DFT results

Within r2SCAN with HSE06 band edges, a titanium dopant on a tantalum site in orthorhombic lithium tantalate (LiTaO3) (Pnma, #62) is found to have a zero phonon line (electron capture at charge 0) of 3.38 eV.
Within a learned potential, Reuss's bound at 300 K, on a structure that the potential relaxed and DFT didn't, ZrReCo (Imma) is found to have a Reuss bulk modulus at 300 K by a learned potential of 196.5 GPa.
Within r2SCAN+rVV10, monoclinic La4Sb2PSe (P2/m, #10) is found to have a bulk modulus of 66 GPa.
Within DFT-r2SCAN, tetragonal Y5CoRh4 intermetallic (P4/mmm, #123) is found to have an interband ε2 (3 eV) of 10 and an interband ε2 (5 eV) of 9.0.
monoclinic GaAlB2As4 (Cm, #8) was studied in DFT-r2SCAN, where its lowest optical phonon at the zone centre (negative if imaginary) equals 79.19 cm⁻¹.
Li2Ag2MgF6 (C2/m) was studied in DFT-r2SCAN, where its electron density of states mass equals 0.72 m_e, its effective density of conduction states at 300 K equals 1.5e+19 per cm³, its hole mass equals 4.8 m_e, its hole density of states mass equals 10 m_e, its effective density of valence states at 300 K equals 7.9e+20 per cm³ and its distance to the next valence band equals 0.03 eV.
Within DFT-r2SCAN, the (010) surface of ScPtGa2 (Cmcm) (ending in Pt over 2 Ga) is found to have a work function of 4.61 eV.
Within vdW-DF2, BaCa3Zn4Ge4 (C2/m) (-2.4% uniaxial strain along [001]) is found to have a calculated band gap of 0.00 eV.
Within DFT-r2SCAN, Nb2Fe3Si (P63/mmc) is found to have a nearest neighbours (Fe–Fe) of 2.37 Å, a nearest neighbours (Fe–Si) of 2.45 Å and a nearest neighbours (Nb–Si) of 2.83 Å.
rhombohedral potassium tetrabromogallate (KGaBr4) (R3c, #161) was studied in r2SCAN+rVV10 shifted to the HSE06 gap, where its onset of direct absorption at 1 per μm equals 4.94 eV, its calculated onset above band gap equals 0.03 eV, its onset of direct absorption at 10 per μm equals 5.30 eV, its direct absorption at 589 nm equals 0.00 per μm and its efficiency of an ideal solar cell 0.5 μm thick by direct absorption equals 0.0 %.
Within DFT-r2SCAN, cubic Y4Co7Sn6 intermetallic (Im-3m, #229) is found to have a states at the Fermi level per eV per atom of its element (Y 4d) of 0.27, a states at the Fermi level per eV per atom of its element (Co 3d) of 0.58, a states at the Fermi level per eV per atom of its element (Sn 5s) of 0.019 and a states at the Fermi level per eV per atom of its element (Sn 5p) of 0.20.
rhombohedral argon (Ar) (R-3m, #166) was studied in HSE06+D3 (remark: doubtful: two programs disagree under rVV10), where its volume equals 42.3 Å³/atom.
Within DFT-r2SCAN, Nb2CoRu5B2 (P4/mbm) is found to have a states at the Fermi level per eV per atom of its element (Nb 4d) of 0.66, a states at the Fermi level per eV per atom of its element (Co 3d) of 0.54, a states at the Fermi level per eV per atom of its element (Ru 4d) of 0.51 and a states at the Fermi level per eV per atom of its element (B 2p) of 0.075.
Within DFT-r2SCAN, RbNaSb2O4 (C2) is found to have a nearest neighbours (Sb–O) of 1.97 Å, a nearest neighbours (Na–O) of 2.34 Å and a nearest neighbours (Rb–O) of 2.73 Å.
rhombohedral SrHf(BO3)2 (R-3, #148) was studied in DFT-HSE06, where its electronic permittivity equals 3.01, its refractive index equals 1.74, its birefringence equals 0.124, its reflectance below the gap equals 0.072 and its electronic polarisability equals 11.6 Å³ per formula unit.
monoclinic manganese aluminum bromide MnAlBr6 (C2/m, #12) was studied in r2SCAN+U+rVV10, where its volume equals 28.4 Å³/atom.
rhombohedral sodium uranium neptunium nitride Na4U3NpN8 (R-3m, #166) was studied in DFT-HSE06, where its calculated band gap equals 2.08 eV.
Within DFT-r2SCAN, monoclinic scandium gallium oxide ScGaO3 (C2/m, #12) is found to have an electron mass in the lightest direction of 0.42 mₑ, an electron mass in the heaviest direction of 0.62 mₑ, an electrons' distance to the next band at their edge of 0.55 eV, an electrons' least distance to the next band, among the states near their edge of 0.47 eV, a distance from the electrons' edge to the other spin's of 0.00 eV and a hole mass in the lightest direction of 1.44 mₑ.
Within DFT-r2SCAN, Mn2TiAl (P4/mmm) is found to have an interband ε2 (3 eV) of 17 and an interband ε2 (5 eV) of 11.
tetragonal ScRh4Zn8 intermetallic (I4/mmm, #139) was studied in DFT-r2SCAN, where its resistivity times mean free path along worst axis equals 23.8 ×10⁻¹⁶ Ω m².
Ru2PdPtO8 (Immm) was studied in SevenNet-0 (machine-learned potential), where its formation energy equals -0.75 eV/atom.
Within DFT-PBE, stannite CZTSe (remark: without LO-TO splitting) is found to have a highest zone-center phonon of 213 cm-1. Experiment gives Cu2ZnSnSe4 (I-4) a highest zone-centre phonon of 236 cm⁻¹ (powder, Raman).
Within r2SCAN+U+rVV10, trigonal cesium thallium chromium bromide Cs3TlCr2Br9 (P-3m1, #164) is found to have a sizes of spin moments (with spin-orbit coupling, Cr) of 3.31 μB.
monoclinic Sr3NiSn3 intermetallic (C2/m, #12) was studied in DFT-r2SCAN, where its plasma frequency equals 2.66 eV, its rms Fermi velocity equals 4.18 ×10⁵ m/s, its resistivity times mean free path equals 31.8 ×10⁻¹⁶ Ω m², its lowest plasma frequency equals 1.78 eV, its highest plasma frequency equals 3.46 eV and its resistivity times mean free path along best axis equals 19.2 ×10⁻¹⁶ Ω m².